Q: What cell volume V has been measured for Cr2Ta (low-temperature, MgCu2 type, Fd-3m, 24 atoms per cell)?
A: 337.3 Å³.

Task: give the experimental result for U2N2Sb ((Na,Bi)2O2Cl type, I4/mmm, 10 atoms per cell).
Answer: cell volume V 187 Å³

Q: What cell volume V has been measured for TaO (NaCl type, Fm-3m, 8 atoms per cell)?
A: 86.47 Å³.

Task: give the experimental result for TiSe2 (1T, P-3m1, Z = 1, powder X-ray diffraction).
Answer: cell volume V 65.2 Å³

Q: What cell volume V has been measured for LiB3O5 (Pna21, 36 atoms per cell, 223 K, diffraction)?
A: 322.3 Å³.

Q: What cell volume V has been measured for Eu3B2Pt7 (R-3m, hexagonal axes, 36 atoms per cell, 293 K, diffraction)?
A: 610.3 Å³.

Task: give the experimental result for Re3Ge7 (orthorhombic Re3Ge7 type, Cmcm, Z = 4, 300 K, powder XRD refinement).
Answer: cell volume V 640.7 Å³

Task: give the experimental result for Na2MgSi5O12 (P2/c, Z = 2, diffraction).
Answer: cell volume V 408.2 Å³

Task: give the experimental result for K2Mn2(SO4)3 (manganolangbeinite, P213, Z = 4).
Answer: cell volume V 1004 Å³

Task: give the experimental result for Ta2Ni3S8 (Pbam, 26 atoms per cell, diffraction).
Answer: cell volume V 470.7 Å³

Task: give the experimental result for H5C5N2Cl (P21/c, 52 atoms per cell, 298 K, diffraction).
Answer: cell volume V 600.3 Å³